wolframite-type GaTaO4 in P2/c, +2.4% biaxial strain in the (001) plane, other dimensions held by DFT (PBEsol) => computed bandgap energy 3.38 eV; vs experiment: unstrained GaTaO4 (P2/c): band gap = 4.61 eV (powder, diffuse reflectance)
Ba2Sr3Pd in Immm, -1.6% biaxial strain in the (001) plane by r2SCAN+SOC => computed bandgap energy 0.00 eV
LiSrSb in No. 62 by HSE06 hybrid DFT => computed bandgap energy 1.15 eV
BaAgAu3 in No. 63 by HSE06 hybrid DFT => computed bandgap energy 0.00 eV
ordered Hf0.5Ti0.5SeTe in No. 6 by HSE06+D3(BJ) => computed bandgap energy 0.00 eV
Au2Ga2Se3Te in R3m by HISS => computed bandgap energy 0.00 eV
Ba3SiS5 in No. 62 by r2SCAN meta-GGA => computed bandgap energy 3.26 eV
RbMgAsCl6 in No. 149 by BEEF-vdW => computed bandgap energy 3.59 eV